{"compound": "BiGaO3", "space_group": "R-3", "method": "HSE06+D3", "net spin moment [μB per atom]": 0.0}
{"compound": "Cd₃Be₁₂PoTe₁₄", "space_group": "Imm2", "method": "r2SCAN", "net spin moment [μB per atom]": 0.0}
{"compound": "Ga₁₂PoS₁₁", "space_group": "P31m", "method": "HSE06+D3", "net spin moment [μB per atom]": 0.0}
{"compound": "BeCdSi2P4", "space_group": "I-4", "method": "r2SCAN", "net spin moment [μB per atom]": 0.0}
{"compound": "Ag3Ni3TeO8", "space_group": "C2/m", "method": "r2SCAN", "remark": "the magnetic order is undecided", "net spin moment [μB per atom]": 0.0}
{"compound": "CuF₂·2H₂O", "space_group": "C2/m", "method": "r²SCAN+U+rVV10", "net spin moment [μB per atom]": 0.0}
{"compound": "skutterudite CeOs₄P₁₂", "method": "AM05", "net spin moment [μB per atom]": 0.0}
{"compound": "Rb₂SbF₅", "space_group": "Cmcm", "method": "r2SCAN", "net spin moment [μB per atom]": 0.0}
{"compound": "1T-Ta₂CS₂", "space_group": "P-3m1", "method": "r2SCAN", "net spin moment [μB per atom]": 0.0}
{"compound": "La₅Ir₂Sn", "space_group": "I4/mcm", "method": "r2SCAN", "net spin moment [μB per atom]": 0.1}
{"compound": "VNi₆Al", "space_group": "Fm-3m", "method": "r²SCAN+rVV10", "remark": "the magnetic order is undecided", "net spin moment [μB per atom]": 0.0}
{"compound": "CsCr₅S₈", "space_group": "C2/m", "method": "r2SCAN", "net spin moment [μB per atom]": 0.0}
{"compound": "CrNi₁₅Cu₄", "space_group": "P4/mmm", "method": "r2SCAN", "net spin moment [μB per atom]": 0.4}
{"compound": "PuPO₄", "space_group": "P2₁/c", "method": "r2SCAN", "net spin moment [μB per atom]": 0.8}
{"compound": "P₂O₅", "space_group": "Fdd2", "method": "r2SCAN", "net spin moment [μB per atom]": 0.0}
{"compound": "MgAu₄Al₃", "space_group": "R3", "method": "r2SCAN", "net spin moment [μB per atom]": 0.0}
{"compound": "Ce₂Th₃PaP₆", "space_group": "C2/m", "method": "r2SCAN", "net spin moment [μB per atom]": 0.0}
{"compound": "FeCrTe₅", "space_group": "Pnnm", "method": "r²SCAN+rVV10", "net spin moment [μB per atom]": 0.0}
{"compound": "Li5Ni2(PO4)3", "space_group": "P21/m", "method": "r²SCAN+U", "remark": "the magnetic order is undecided", "net spin moment [μB per atom]": 0.1}
{"compound": "L12 FePd3", "space_group": "Pm-3m", "method": "HSE06", "net spin moment [μB per atom]": 1.1, "measured": "saturation moment per atom = 1.147 μB (experimental moment per unit cell)"}
{"compound": "RbCo₂ScCl₈", "space_group": "C2/m", "method": "r²SCAN+U+rVV10", "net spin moment [μB per atom]": 0.0}
{"compound": "K₂AgGaAs₂", "space_group": "Ibam", "method": "r²SCAN+rVV10", "net spin moment [μB per atom]": 0.0}
{"compound": "Ca2NiPtO6", "space_group": "C2/m", "method": "r2SCAN", "net spin moment [μB per atom]": 0.0}
{"compound": "MnCoB₃", "space_group": "Cmcm", "method": "r2SCAN", "net spin moment [μB per atom]": 0.0}
{"compound": "TiVO4", "space_group": "Cmmm", "method": "r2SCAN", "remark": "the magnetic order is undecided", "net spin moment [μB per atom]": 0.2}
{"compound": "Rb₂RuF₆", "space_group": "P-3m1", "method": "r2SCAN", "net spin moment [μB per atom]": 0.0}
{"compound": "Sr2Ni4Si3", "space_group": "I-4m2", "system": "on the lattice of Sr2Pt4Si3", "method": "r2SCAN", "net spin moment [μB per atom]": 0.1}
{"compound": "Fe4Pt2Pd3", "space_group": "C2/m", "method": "HSE12s", "net spin moment [μB per atom]": 1.7}
{"compound": "Ta4N", "space_group": "I41md", "method": "r2SCAN", "net spin moment [μB per atom]": 0.0}
{"compound": "YZrFe₄Si₄", "space_group": "P4/mmm", "method": "r2SCAN", "net spin moment [μB per atom]": 1.0}
{"compound": "Na₂Mn₃Cl₈", "space_group": "R-3m", "system": "↑↑↓", "method": "optPBE-vdW", "net spin moment [μB per atom]": 0.4}
{"compound": "BeSiP₂", "space_group": "C222", "method": "r2SCAN", "net spin moment [μB per atom]": 0.0}